We ran HSEsol on cesium mercury cadmium arsenide (Cs3HgCd2As3) [P-62m] and found that its calculated E_g is 0.09 eV.

We ran SCAN on cubic BAs [F-43m] and found that its calculated E_g is 1.42 eV. Experimentally, it has a band gap of 1.82 eV (zincblende).

When Br2 Cl2 Pb1 [C2/m] is calculated with DD-RSH-CAM with spin-orbit coupling, the calculated E_g is 3.83 eV.

We ran hybrid DFT (HSE06) on Rb3KPd2O4 [C2] and found that its calculated E_g is 3.10 eV.

We ran GW (G₀W₀@r2SCAN) on Ge1 O4 Zn2 [I-42d] (start: r²SCAN) and found that its calculated E_g is 4.48 eV. When Ge1 O4 Zn2 (R-3) is measured, the band gap is 4.9 eV (300 K).

We ran r2SCANh on P2 Se1 Si2 [Imm2] and found that its calculated E_g is 1.66 eV.

When manganese titanium oxide (Mn2TiO4) [Imma] is calculated with r2SCAN+U, the calculated E_g is 0.76 eV.

When ordered Zn0.5Cd0.5Te [P-4m2] is calculated with DFT-PBEsol, the calculated E_g is 0.82 eV.

We ran DFT (LDA) on indium copper oxide (InCu3O2) [Cmme] (remark: doubtful: it relaxed to a cell whose proportions differ from the given one's by over 8%) and found that its calculated E_g is 0.00 eV.

When gamma-LiBO2 is calculated with GW (G₀W₀@r2SCAN), the calculated E_g is 10.83 eV. Experiment gives LiBO2 (P21/c) an optical gap of 7.56 eV (vacuum-UV transmission cutoff).

When Cs2AgSbCl6 double perovskite [Fm-3m] (+1.2% biaxial strain in the (111) plane) is calculated with GLLB-SC, the calculated E_g is 2.41 eV.

We ran hybrid DFT (HSE06) on wurtzite ZnSe [P63mc] and found that its calculated E_g is 2.38 eV. Experiment gives it a band gap of 2.8 eV (wurtzite, 300 K, direct).

When potassium gallium selenide (K2Ga3Se4) [P-6m2] is calculated with hybrid DFT (HSE06), the calculated E_g is 1.85 eV.

When lead lutetium titanium oxide (PbLu2TiO6) [P2_1/m] is calculated with DFT (r2SCAN), the calculated E_g is 1.68 eV.

When scandium indium nitride (Sc2InN3) [I4/mmm] (+2.4% [001] uniaxial strain) is calculated with hybrid DFT (HSE06), the calculated E_g is 1.52 eV.

We ran hybrid DFT (HSE06) on Li3AgMoO5 [Cc] and found that its calculated E_g is 3.16 eV.

When cesium uranium oxide (Cs4UO5) [I4] is calculated with hybrid DFT (HSE06), the calculated E_g is 3.89 eV.

When C15 CaAl2 is calculated with DFT-PBEsol, the calculated E_g is 0.00 eV.

When the (010) surface of In2GaPAs2 [Cm] (6.2 Å film) is calculated with PBE0@PBE, the calculated E_g is 1.70 eV.

When Hf1 I2 S2 [C2/m] is calculated with hybrid DFT (HSE06), the calculated E_g is 2.40 eV.

We ran DFT (r2SCAN) on lithium scandium titanium oxide (LiScTiO4) [P2/c] and found that its calculated E_g is 3.45 eV.

When Rb2CuSb [C2/m] is calculated with HSEsol, the calculated E_g is 1.46 eV.

We ran DFT (r2SCAN) on MnFePtNi intermetallic [Pmmm] (remark: not the ground state) and found that its calculated E_g is 0.00 eV.

When CsCl-type AlCo is calculated with rev-vdW-DF2, the calculated E_g is 0.00 eV. When it is measured, the band gap is 0 eV (metallic, no gap).